At the r2SCAN level, Ba3Mg2Zn4 [C2/m] shows a bulk modulus K of 26 GPa.

According to r2SCAN, cubic TiPtZnAl [F-43m] has a bulk modulus K of 163 GPa.

At the r2SCAN level, orthorhombic CuSbS [Pnma] shows a bulk modulus K of 63 GPa.

According to r²SCAN+rVV10, monoclinic PdRuSbTe3 [P21] has a bulk modulus K of 103 GPa.

At the r2SCAN level, tetragonal Ba3SnRuO7 [I4mm] shows a bulk modulus K of 128 GPa.

At the r2SCAN level, monoclinic Ba2CuAu2 [C2/m] shows a bulk modulus K of 39 GPa.

According to r²SCAN+U, orthorhombic BaMnF4 [Cmc21] has a bulk modulus K of 58 GPa.

At the r2SCAN level, Ag2InAlO4 [P-3m1] shows a bulk modulus K of 145 GPa.

At the PET-OMat-S (machine-learned potential) level, tetragonal CaAlSi [P4/nmm] shows a bulk modulus K of 47 GPa.

At the r2SCAN level, orthorhombic La3Ag3Al8 [Immm] shows a bulk modulus K of 78 GPa.

At the r2SCAN level, tetragonal MoFe2Ni9 [P4/mmm] shows a bulk modulus K of 224 GPa.

At the r2SCAN level, ZrPdPtAu [I-4m2] shows a bulk modulus K of 195 GPa.

According to r²SCAN+rVV10, monoclinic InGa2Sb3 [Cc] has a bulk modulus K of 52 GPa.

At the r2SCAN level, trigonal Ag2ScInO4 [P-3m1] shows a bulk modulus K of 132 GPa.

At the PBEsol level, tetragonal MoAg8 [I4/mmm] shows a bulk modulus K of 115 GPa.

At the r²SCAN+rVV10 level, CaHg2Se2S [Cmc21] shows a bulk modulus K of 46 GPa.

According to r2SCAN, CaLa4Cu6S10 [P-1] has a bulk modulus K of 76 GPa.

According to r2SCAN, rhombohedral Cu7HgTeI7 [R3m] has a bulk modulus K of 39 GPa.

According to r²SCAN+U, orthorhombic Li2NiF4 [Imma] has a bulk modulus K of 69 GPa.

According to r2SCAN, Cr3Zn2N [P4132] has a bulk modulus K of 131 GPa.

At the r²SCAN+rVV10 level, orthorhombic ordered Hg0.5Cd0.5Te [Pmn21] shows a bulk modulus K of 43 GPa.

At the r2SCAN level, Chevrel-phase NaMo6Se8 shows a bulk modulus K of 43 GPa.

According to r²SCAN+U, hexagonal NiO [P63/mmc] has a bulk modulus K of 211 GPa. Experimentally, NiO (Fm-3m) has a bulk modulus of 191 GPa.

According to r2SCAN, tetragonal Ta3W [P4/mmm] has a bulk modulus K of 229 GPa.

At the r2SCAN level, tetragonal La2Sc2In2O [I4/mmm] shows a bulk modulus K of 62 GPa.

According to r2SCAN, orthorhombic Cu2SnS3 [Fdd2] has a bulk modulus K of 75 GPa.

According to r²SCAN+D4, orthorhombic GeTe [Pca21] has a bulk modulus K of 22 GPa. As measured, GeTe (R3m) has a bulk modulus of 36.7 GPa (resonant ultrasound spectroscopy at room temperature).

According to HSE06, cubic NbPt3 [Pm-3m] (same cell size and shape as NbIr3) has a bulk modulus K of 369 GPa.

At the r2SCAN level, tetragonal FeCu5Al2 [P4/mmm] shows a bulk modulus K of 147 GPa.

According to r2SCAN, tetragonal BaIr2Al2 [P4/nmm] has a bulk modulus K of 98 GPa.

At the PBEsol level, tetragonal UPd2Ge2 [I4/mmm] shows a bulk modulus K of 144 GPa.

At the r2SCAN level, tetragonal Zr6RuIr [I4/mmm] shows a bulk modulus K of 125 GPa.